Computed values

r²SCAN gives rhombohedral AuIO2Sr2 (space group R-3m, No. 166) a cell volume per atom of 25.0 Å³ per atom. SevenNet-0 (machine-learned potential) gives hexagonal Ge2Hf3Ni3Si (space group P-62m, No. 189) ((10-10) biaxial strain, ε = +3.6%) a cell volume per atom of 15.5 Å³ per atom. r2SCAN+rVV10 predicts that monoclinic Br3Nb2Se (space group C2/m, No. 12) has a cell volume per atom of 24.1 Å³ per atom. r2SCAN+rVV10 predicts that NiAs-type magnesium selenide has a cell volume per atom of 20.3 Å³ per atom. r²SCAN predicts that trigonal F6Li2Nb (space group P-31m, No. 162) has a cell volume per atom of 10.8 Å³ per atom. In experiments on it, the volume is 10.95 Å³/atom (diffraction). r²SCAN predicts that tetragonal Ir2MoNi (space group I4/mmm, No. 139) has a cell volume per atom of 13.6 Å³ per atom. GGA-PBEsol predicts that tetragonal CdHg3Se4 (space group I-42m, No. 121) has a cell volume per atom of 28.7 Å³ per atom. r²SCAN predicts that tetragonal Ir4NiY5 (space group P4/mmm, No. 123) has a cell volume per atom of 19.8 Å³ per atom. LDA+SOC predicts that cubic AlNi4U (space group F-43m, No. 216) ((001) biaxial strain, ε = +2%) has a cell volume per atom of 12.9 Å³ per atom. vdW-DF3-opt1 predicts that rhombohedral BaGaPdSr (space group R3m, No. 160) has a cell volume per atom of 34.4 Å³ per atom. r2SCAN+rVV10 gives orthorhombic Ga4SrTe7 (space group Pmn21, No. 31) a cell volume per atom of 33.3 Å³ per atom. rVV10 gives monoclinic C10H4Cl4N2O2 (space group C2/c, No. 15) (at 6 gigapascals) a cell volume per atom of 10.7 Å³ per atom. In experiments on C10H4Cl4N2O2 (C2/c) at ambient pressure, the volume is 13.57 Å³/atom (173 K, diffraction). SCAN+rVV10 predicts that CaBi2SnO6 (space group R3) (+1% uniaxial strain along [11-20]) has a cell volume per atom of 14.6 Å³ per atom. r²SCAN gives monoclinic AgRhTe4 (space group P2/m, No. 10) a cell volume per atom of 27.1 Å³ per atom. r2SCAN+rVV10 gives 1T'-tungsten telluride (space group P21/m, No. 11) a cell volume per atom of 26.3 Å³ per atom. HSE03 predicts that tetragonal CoNi5 (space group P4/mmm, No. 123) (+0.8% uniaxial deformation along [110]) (remark: doubtful: the cell isn't fully relaxed) has a cell volume per atom of 11.3 Å³ per atom. r2SCAN+D3(BJ) predicts that monoclinic lead(IV) bromide (space group C2/c, No. 15) (at 8 gigapascals) has a cell volume per atom of 26.3 Å³ per atom. GGA-PBEsol gives trigonal C4Si2TaW (space group P3m1, No. 156) a cell volume per atom of 11.7 Å³ per atom. r²SCAN gives a random alloy of Cu2HgSiSe2.5S1.5 (space group Pmn21, No. 31) a cell volume per atom of 21.2 Å³ per atom. r²SCAN predicts that monoclinic Be2F6Sr (space group C2/c, No. 15) has a cell volume per atom of 11.4 Å³ per atom. r²SCAN predicts that orthorhombic S3SnTl2 (space group Cmcm, No. 63) has a cell volume per atom of 28.3 Å³ per atom. Experimentally, S3SnTl2 (C2/m) has a volume of 27.15 Å³/atom (diffraction). PBE+D3 predicts that orthorhombic Fe4O5 (space group Cmcm, No. 63) (remark: D3 may have made this false) has a cell volume per atom of 10.0 Å³ per atom. When it is measured, the volume is 9.94 Å³/atom (diffraction). rVV10 predicts that monoclinic C2N2Se2Zn (space group P21/c, No. 14) has a cell volume per atom of 19.5 Å³ per atom. r2SCAN+rVV10 predicts that NpSe4Cl6 (space group P-1) has a cell volume per atom of 29.1 Å³ per atom. LDA+U predicts that TmCd3 (space group Pm-3m) has a cell volume per atom of 22.3 Å³ per atom. Experimentally, TmCd3 (Cmcm) has a volume of 22.60 Å³/atom (diffraction). LDA predicts that monoclinic I4In2Sr (space group C2/m, No. 12) (at 1 gigapascals) has a cell volume per atom of 36.3 Å³ per atom. r2SCAN+U predicts that rhombohedral Cd3Ni2O7Sn (space group R-3m, No. 166) has a cell volume per atom of 16.4 Å³ per atom. r²SCAN gives cubic Ag3Te (space group Pm-3m, No. 221) a cell volume per atom of 20.1 Å³ per atom. r2SCAN+rVV10 predicts that monoclinic AuNaPbS2 (space group P2/c, No. 13) has a cell volume per atom of 24.4 Å³ per atom. r²SCAN gives tetragonal Co2Pd (space group I4/mmm, No. 139) a cell volume per atom of 12.6 Å³ per atom. r2SCAN+rVV10 predicts that trigonal Am2I6Tl (space group P-31m, No. 162) has a cell volume per atom of 45.5 Å³ per atom. GGA-PBEsol predicts that Mn2Hf3Si4 (space group C2/m) (+1.5% biaxial strain in the (001) plane) has a cell volume per atom of 15.3 Å³ per atom.